DFT results

ZnLiGe in P6$_{3}$mc by DFT-PBEsol → calculated E$_{g}$ 0.0 eV
InBa$_{2}$SbSe$_{5}$ in Cmc2$_{1}$, +0.75% uniaxial strain along [001] by PBE0@PBE → calculated E$_{g}$ 2.0 eV; vs lab value: unstrained InBa2SbSe5 (Cmc21): optical gap = 1.92 eV (at an unstated temperature)